ZrNbCrC (P-6m2) / DFT (PBEsol) / formation energy -0.06 eV per atom
HfTaW2Si2 (Fmm2) / PET-OMAD-S (machine-learned potential) / formation energy -0.44 eV per atom
V$_3$AlC$_2$ (P6$_3$/mmc) / r2SCAN meta-GGA / formation energy -0.61 eV per atom
Cs$_2$LiSrBr$_5$ (Cmc2$_1$) / r2SCAN+rVV10 / formation energy -2.10 eV per atom
antiperovskite La3InO (Pm-3m) / mBEEF / formation energy -1.58 eV per atom
ZrPtCu$_2$ (P4/mmm) / DFT (PBEsol) / formation energy -0.29 eV per atom
La$_3$As$_2$Sb (P$\bar{3}$m1) / DFT (PBEsol) / formation energy -1.43 eV per atom
BiInBr$_4$ (C2/c) / r2SCAN+rVV10 / formation energy -0.75 eV per atom
NbMo$_2$Te$_6$ (C2/m) / rVV10 / formation energy -0.20 eV per atom
Ca$_3$SnF$_2$ (Cmcm) / HSE06 hybrid DFT / formation energy -2.37 eV per atom
Nb$_2$AlMo (P4/mmm) / HSE06 hybrid DFT (remark: doubtful: it includes the strain energy of another functional's geometry) / formation energy -0.22 eV per atom
La$_2$SnO$_4$ (I4/mmm) / r2SCAN+rVV10 / formation energy -2.85 eV per atom
CsMg$_4$P$_3$ (P4/mmm) / HSEsol / formation energy -0.75 eV per atom
ordered AgAlS$_{0.5}$Te$_{1.5}$ (P1), P1-ordered, unlike-pair fraction 42% / SevenNet-0 (machine-learned potential) / formation energy -0.46 eV per atom
WNi$_4$ (Immm) / DFT (PBEsol) / formation energy -0.02 eV per atom
Nb$_5$RuSiGe (Pmm2), m/n superlattice, m = 1, n = 1 / vdW-DF-cx (remark: doubtful: it includes the strain energy of another functional's geometry) / formation energy -0.45 eV per atom
B$_4$NP$_2$As (Pm) / r2SCAN meta-GGA / formation energy -0.22 eV per atom
K3Bi2V3O12 (C2/c) / r2SCAN meta-GGA / formation energy -2.29 eV per atom
Sc$_3$OsC$_4$ (Immm) / r2SCAN meta-GGA / formation energy -0.55 eV per atom
AlMoSbO6 (P-31c) / r2SCAN meta-GGA / formation energy -2.13 eV per atom
spinel Sn3N4 (Fd-3m) / optB88-vdW / formation energy 0.10 eV per atom
AgCu2I4 (P-42m) / HSE06 hybrid DFT / formation energy -0.36 eV per atom
CdHfN2 (I41/amd) / r2SCAN+rVV10 / formation energy -0.98 eV per atom
Ni3Ti-type TiPd$_3$ / HSEsol / formation energy -0.77 eV per atom; vs observed: formation enthalpy = -260 kJ/mol, or -0.674 eV per atom